Simulation summary

formula & space group & case & functional & remark & result & measured \\
\hline
Y$_3$NaSiS$_7$ & P6$_3$, no. 173 & - & r2SCAN & - & bulk modulus K 68 GPa & - \\
full-Heusler SnPd$_2$Lu & - & +2.25% shear strain between [001] and [110] & optPBE-vdW & - & theoretical E$_{gap}$ 0.0 eV & unstrained SnPd2Lu (BiF3 type, Fm-3m): band gap = 0 eV (a metal, no gap) \\
In$_2$Pd$_2$MgLi & P$\bar{3}$m1, no. 164 & - & r2SCAN & - & asymmetry parameter η of the In EFG tensor 0.00; absolute value of the nuclear quadrupole coupling constant of indium 67.3 MHz; max. NQR freq. (In) 11.2 MHz & - \\
U$_3$LiNa$_3$S$_8$ & R$\bar{3}$m, no. 166 & - & r2SCAN & - & theoretical E$_{gap}$ 0.5 eV & - \\
C$_{10}$H$_7$F$_3$O$_3$ & P$\bar{1}$, no. 2 & - & r²SCAN+rVV10 & - & splitting of the top two valence bands 0.05 eV & - \\
Ag2InAlSe4 & I-4 & - & r²SCAN+rVV10 & - & V$_{zz}$ at the In nucleus -0.96 ×10²¹ V/m²; asymmetry parameter η of the In EFG tensor 0.00; absolute value of the nuclear quadrupole coupling constant of indium 18.0 MHz; max. NQR freq. (In) 2.99 MHz; V$_{zz}$ at the Al nucleus 0.138 ×10²¹ V/m²; asymmetry parameter η of the Al EFG tensor 0.00 & - \\
HgAgCsS$_2$ & Cmme, no. 67 & - & r²SCAN+rVV10 & - & V$_{zz}$ at the Cs nucleus -1.59 ×10²¹ V/m²; asymmetry parameter η of the Cs EFG tensor 0.42; absolute value of the nuclear quadrupole coupling constant of cesium 0.132 MHz; max. NQR freq. (Cs) 0.028 MHz; V$_{zz}$ at the Ag nucleus -25.2 ×10²¹ V/m²; asymmetry parameter η of the Ag EFG tensor 0.25 & - \\
CeZnTl & P63/mmc & - & r2SCAN & - & volume per atom 25 Å³ per atom & - \\
In$_3$Ir$_2$NiMg$_3$ & P$\bar{6}$2m, no. 189 & - & r2SCAN & - & DOS at E$_F$ 0.40 per eV per atom & - \\
GaMoCo$_2$ & Fm$\bar{3}$m, no. 225 & - & r2SCAN & - & absorptive part of the interband relative permittivity at 3 eV 29; absorptive part of the interband relative permittivity at 5 eV 8.7 & - \\
H as an interstitial at the interface of NiSi2(001) on Si(001) & - & 1.69×10¹⁴ per cm² & r2SCAN & another sort of site lies lower; an idealized interface; this method failed its lab check & E$_{seg}$ (from bulk Si) -1.38 eV; segregation energy from bulk NiSi$_2$ -1.59 eV; partitioning energy (bulk NiSi$_2$ minus bulk Si) 0.22 eV; dopant-induced shift of the electron Schottky barrier -0.10 eV & - \\
SnSr$_2$Se$_4$ & P2$_1$/c, no. 14 & - & r²SCAN+rVV10 & - & V$_{zz}$ at the Sn nucleus 3.47 ×10²¹ V/m²; asymmetry parameter η of the Sn EFG tensor 0.97 & - \\
Ga$_2$MgO$_4$ & R3m, no. 160 & - & PBEsol & - & theoretical E$_{gap}$ 2.5 eV & - \\
CuNb$_2$CS$_2$ & P3m1, no. 156 & - & HSE06 & - & ΔH$_f$ -0.9 eV atom⁻¹ & - \\
SnAl$_2$Ag$_9$ & P4/mmm, no. 123 & - & r2SCAN & - & N(E$_F$) including spin-orbit coupling 0.30 per eV per atom & - \\
KMgF$_3$(100) on top of NaMgF$_3$(101) & - & - & r²SCAN+rVV10 & - & interfacial work of separation 1.40 J/m²; shortest interatomic distance across the interface 1.98 Å; interface dipole Δ 0.512 eV & - \\
K$_3$ZnNO$_3$Cl$_4$ & Pnma, no. 62 & - & r2SCAN & without LO-TO splitting & highest Γ-point phonon frequency 1425 cm-1 & - \\
2-MnP4 & P-1 & -1% biaxial strain in the (010) plane & HSE06 & - & volume per atom 14 Å³ per atom & unstrained MnP4 (P-1): volume = 14.61 Å³/atom (diffraction) \\
MgSbS$_2$Br & C2/m, no. 12 & - & r²SCAN+rVV10 & - & E above hull 0.0 meV atom⁻¹; cohesive energy 3.49 eV atom⁻¹; density 4.15 g/cm^3; formation energy with SOC -1.032 eV atom⁻¹ & - \\
AlAgBaF$_6$ & P312, no. 149 & - & r2SCAN & - & volume per atom 16 Å³ per atom & - \\
TaO$_2$(100) on top of RuAs$_2$(010) & - & - & r²SCAN+rVV10 & this method failed a lab check: work of separation & interfacial work of separation 0.60 J/m² & - \\
TiO$_7$I$_2$ & Cmc2$_1$, no. 36 & - & r²SCAN and r²SCAN+rVV10 & - & refractive index for light polarized along the a axis 1.985; n (E ∥ b) 2.127; refractive index for light polarized along the c axis 2.296 & - \\
Na$_2$RbBO$_3$ & Pmmn, no. 59 & point defect $\mathrm{H_{i}}$ & r²SCAN with HSE06 band edges & - & N$_{unpaired}$ (q = +1) 0.00; N$_{unpaired}$ (q = 0) 1; N$_{unpaired}$ (q = -1) 0.00 & - \\
Na$_4$NpO$_{11}$C$_3$ & Cc, no. 9 & - & r²SCAN+U & - & E above hull 0.0 meV atom⁻¹; density 3.80 g/cm^3 & - \\
RuSnCrO$_6$ & P4$_2$nm, no. 102 & - & r²SCAN+U & may be too low, without LO-TO splitting & maximum phonon frequency 767 cm-1 & - \\
Cu2CdSiTe2S2 & Fmm2 & P on Si's site & r²SCAN with HSE06 band edges & - & zero-phonon transition energy for hole capture by the q = 0 defect 0.76 eV; relaxation energy E$_{rel}$ (hole capture, initial charge 0) 0.36 eV; mean phonon energy ħω for hole capture at q = 0 20 meV; lower limit on the Huang–Rhys factor for hole capture by a center of charge 0 17.7; classical NMP hole-capture barrier (initial charge state 0) 0.11 eV; photoluminescence peak energy for radiative recombination of a valence-band hole with the defect in charge state 0 0.40 eV & - \\
Dy2Cu(SO4)2(TeO3)2 & P-1 & - & r²SCAN+U & - & average Bader charge of Dy 2.32 e; average Bader charge of Cu 1.27 e; average Bader charge of Te 2.43 e; average Bader charge of S 4.09 e; average Bader charge of O -1.35 e & - \\
PtSi & R-3m & - & r2SCAN & - & Fermi-level DOS projected onto Pt 5d orbitals (per eV per Pt atom) 0.16; Fermi-level DOS projected onto Si 3p orbitals (per eV per Si atom) 0.26 & - \\
V$_2$Mg$_3$O$_8$ & Cmce, no. 64 & point defect $\mathrm{Ru_{V}}$ & the study of a defect (r²SCAN, against HSE06's band edges) & - & defect formation energy E$_f$ (E$_F$ at midgap, most favorable chemical potentials) 1.64 eV & - \\
InScSb$_2$S$_6$ & R3m, no. 160 & - & optB88-vdW & - & theoretical E$_{gap}$ 0.7 eV & - \\
In$_2$S$_2$Se & C2/c, no. 15 & - & HSE06 & - & theoretical E$_{gap}$ 0.9 eV & - \\
Au$_2$Co$_7$Y$_3$ & R$\bar{3}$m, no. 166 & - & r²SCAN+rVV10 & - & DOS near E$_F$ (about ±0.4 eV) 0.790 states/eV per atom; spin polarization ratio near the Fermi energy -50.39 %; largest atomic spin magnetic moment 1.726 μB & - \\